Calculated properties

tetragonal MoO(PO4) (P4/n), neutral P monovacancy (V_P), P-rich | r2SCAN+U+rVV10 | formation energy E_f 7.61 eV
cubic Ni (nickel) (Pm-3n) | HSE | electronic DOS in a window of about ±0.2 eV centered on the Fermi energy 0.126 states/eV per atom | spin polarisation near the Fermi level 77.28 % | max. atomic spin moment m_s 1.107 Bohr magnetons; vs expt.: Ni (Fm-3m): ordered moment 0.62 μB (for Ni, neutron scattering)
Cd4ZnSeTe4 (I-4m2) | r2SCANh | calculated electronic band gap 1.68 eV
Ca2Mg5Au3 (Cmc21) | r²SCAN | N(E_F) with SOC 0.45 per eV per atom
monoclinic C7H6ClNS (P21/c) | r2SCAN+rVV10 | average Bader charge of C 0.05 e | average Bader charge of H 0.21 e | average Bader charge of N -1.30 e | average Bader charge of S -0.06 e | average Bader charge of Cl -0.24 e
orthorhombic Li5Au6Sn (Immm), Sn-119 Mossbauer data | r²SCAN | Sn Mössbauer isomer shift with respect to CaSnO3 or SnO2 1.90 mm/s | quadrupole splitting ΔE_Q of Sn -0.17 mm/s | tin electric field gradient (V_zz) 2.08 ×10²¹ V/m² | (V_xx − V_yy)/V_zz at the Sn site 0.14
triclinic C3H5N9 (P-1), at 4.5 GPa | r2SCAN+D3(BJ)-ATM | volume per atom 8.1 Å^3/atom; vs expt.: C3H5N9 (P-1) at ambient pressure: volume 9.92 Å³/atom (150 K, diffraction)
monoclinic CaSc2Se4 (P2/m) | r2SCAN+rVV10 shifted to the HSE06 gap | static refractive index n(0) 2.61 | ion-clamped dielectric constant 6.81 | refractive index at a wavelength of 589 nm 2.91 | Δn(λ → ∞) 0.200 | double refraction for 589 nm light 0.365 | absorption threshold for vertical transitions at α = 1 μm⁻¹ 2.64 eV
vertical WTeSe/HfNBr heterostructure of monolayers | r2SCAN+rVV10 with HSE06 band edges (remark: this method failed a lab check: barrier for holes) | valence-band edge of the bottom layer above that of the top layer -1.618 eV
orthorhombic Ba4Mg2CuAuSn4 (Imm2) | PET-OMat-S (machine-learned potential) | lowest zone-centre optic mode frequency (negative when imaginary) 44.04 cm⁻¹
Ag2SiSe3 (P21/c) | HSE | lattice constant a 6.946 Å | unit-cell parameter b 7.004 Å | c-axis lattice parameter 13.95 Å | D_calc 5.334 g/cm3 | average nearest-neighbor distance ⟨d_NN⟩ 2.402 Å | β (conventional cell) 118.1 deg
hexagonal Hf3PtCu2Zn3(10-10) (P-62m), 11.8 Å film | r2SCAN+SOC | electronic DOS in a window of about ±0.2 eV centered on the Fermi energy 0.786 states/eV per atom
orthorhombic Cr2O5 (dichromium pentoxide) (Pmmn) | r2SCAN+U | D_calc 3.30 g/cm3 | formation energy with respect to competing phases 78 meV per atom
cubic ErNi4Au (F-43m) | r²SCAN | bulk modulus B 167 GPa
triclinic C12H20MgN2 (P-1) | r2SCAN + SOC | spin splitting ΔE_VB 0.00 meV | k-linear spin-splitting coefficient of the valence band 0.00 eV Å | spin splitting of the conduction band 0.00 meV | spin-splitting parameter α of the conduction band 0.00 eV Å
Cs2RbVOF5 (I4mm) | r2SCAN+U | per-atom electron population of the occupied O(2p) states 4.8 | centroid of the occupied O 2p PDOS (E_VBM = 0) -2.96 eV | per-atom electron population of the occupied F(2p) states 5.7 | centroid of the occupied F 2p PDOS (E_VBM = 0) -4.01 eV